First-principles data

Pb3TiO4 (space group Pmc21) was studied in r2SCAN+U+rVV10, where its volume equals 16.6 Å³/atom.
Within r2SCAN, Ni8Sn (space group I4/mmm) (biaxial ε∥ = -3%, (001) plane) is found to have a volume of 11.1 Å³/atom.
Within r2SCAN, NiMnFeS4 (space group Imma) is found to have a volume of 17.0 Å³/atom.
half-Heusler ScPtSn was studied in PBEsol, where its volume equals 21.2 Å³/atom. Experiment gives ScPtSn (P-62c) a volume of 19.13 Å³/atom (diffraction).
GaAl3As4 (space group P-43m) was studied in r2SCAN, where its volume equals 22.8 Å³/atom.
SiGe4C (space group P3m1) (at 6 GPa) was studied in HISS, where its volume equals 17.4 Å³/atom.
Within r2SCAN, Y2Pd9Zn (space group P4/mmm) is found to have a volume of 16.3 Å³/atom.
Within r2SCAN, Mg3Sb2 (magnesium antimonide) (space group P2/m) is found to have a volume of 27.7 Å³/atom. Experimentally, Mg3Sb2 (P-3m1) has a volume of 26.18 Å³/atom (diffraction).
Within SevenNet-0 (machine-learned potential), Ba2HfOS3 (space group Immm) (biaxial ε∥ = +1%, (001) plane) is found to have a volume of 24.8 Å³/atom.
pyrochlore yttrium dititanate (space group Fd-3m) was studied in LDA, where its volume equals 11.2 Å³/atom. As measured, it has a volume of 11.70 Å³/atom (293 K, diffraction).
CrMo3Ru2 (space group R-3m) was studied in MACE-MPA-0 (machine-learned potential), where its volume equals 14.5 Å³/atom.
Within r2SCAN, V8C7 (space group P4_332) is found to have a volume of 9.5 Å³/atom.
Ga3AlN4 (space group P-43m) was studied in r2SCAN, where its volume equals 11.2 Å³/atom.
Within r2SCAN+rVV10, RbCeGeS4 (space group P21/m) is found to have a volume of 26.7 Å³/atom.
Sb2Ga2SSe5 (space group Cm) was studied in r2SCAN+D3(BJ), where its volume equals 24.3 Å³/atom.
ScRhZnAl (space group F-43m) was studied in r2SCAN, where its volume equals 15.2 Å³/atom.